First-principles data

Bi2Zr2O7 [Fd-3m] / GW (G₀W₀@r²SCAN) / calculated smallest direct gap: 4.22 eV / Z factor at the valence band edge: 0.76 / renormalisation factor Z at the conduction-band minimum: 0.82 / calculated band gap with SOC: 3.65 eV / calculated direct band gap with SOC: 3.69 eV [measured: Bi2Zr2O7 (defect fluorite, Fm-3m): band gap 2.27 eV (powder, UV-Vis-NIR diffuse reflectance)]
K3Li3As2 [R-3m] / hybrid DFT (HSE06) / calculated smallest direct gap: 1.79 eV / calculated band gap with SOC: 1.58 eV
C10H9Cl2N3O5 [P-1] / hybrid DFT (HSE06) / calculated smallest direct gap: 2.04 eV / calculated band gap with SOC: 2.03 eV
Y3NiAlTe7 [P63] / hybrid DFT (HSE06) / calculated smallest direct gap: 1.52 eV
Sr2Cu2SbAs [P-6m2] / hybrid DFT (HSE06) / calculated smallest direct gap: 0.49 eV / calculated band gap with SOC: 0.20 eV / calculated direct band gap with SOC: 0.34 eV
NiSbO2 [C2221] / hybrid DFT (HSE06) / calculated smallest direct gap: 0.83 eV / calculated band gap with SOC: 0.82 eV
FeH2Br5 [P21/m] / r²SCAN+U+rVV10 / calculated smallest direct gap: 1.81 eV
LaRuF7 [P-1] / r²SCAN+rVV10 / calculated smallest direct gap: 0.86 eV
Rb2MgSe2 [Ibam] / hybrid DFT (HSE06) / calculated smallest direct gap: 3.51 eV / calculated band gap with SOC: 3.23 eV
CdI2-type HfS2 / hybrid DFT (HSE06) / calculated smallest direct gap: 2.78 eV / calculated band gap with SOC: 1.84 eV / calculated direct band gap with SOC: 2.77 eV [measured: band gap 1.96 eV (n-type)]
SnS2 [R-3m] / HSE06+D3 / calculated smallest direct gap: 2.53 eV / theoretical density: 4.64 g cm⁻³ / energy relative to competing phases: -80 meV per atom [measured: SnS2 (CdI2 type (C6), P-3m1): smallest direct gap 2.88 eV (direct transition, optical absorption); SnS2 (hexagonal, P-3m1): density 4.5 g/cm³]
PtSiSb [Pbca] / GW (G₀W₀@HSE06) / calculated smallest direct gap: 0.57 eV / Z factor at the valence band edge: 0.80 / renormalisation factor Z at the conduction-band minimum: 0.79 / calculated direct band gap with SOC: 0.58 eV